Simulation summary

r2SCAN predicts that CaAgAs in P-62m has an E_f of -0.9 eV/atom. r²SCAN+rVV10 gives hexagonal CsCaCl₃ in #194 a crystallographic density Dx of 2.94 g/cm^3, a formation energy with respect to competing phases of 29 meV per atom and a cohesive energy (E_coh) of 4.05 eV/atom. Experiment gives CsCaCl3 (Pm-3m) a density of 2.9 g/cm³. the Bethe-Salpeter equation (on r²SCAN's bands) gives SbOF in P21/c an Eb^BSE (lowest singlet exciton) of 0.663 eV, an E(first bright exciton) − E(S1) of 0.000 meV, a total oscillator strength density of the lowest-lying bright exciton of 3.55 per nm³, an oscillator strength f of the lowest-energy bright exciton, maximized over light polarization of 10.7 per nm³ and a singlet–triplet exchange splitting of the lowest exciton of 454.8 meV. LDA gives B1 ScSb an atomic volume of 24 A^3/atom. As measured, it has a volume of 24.87 Å³/atom (diffraction).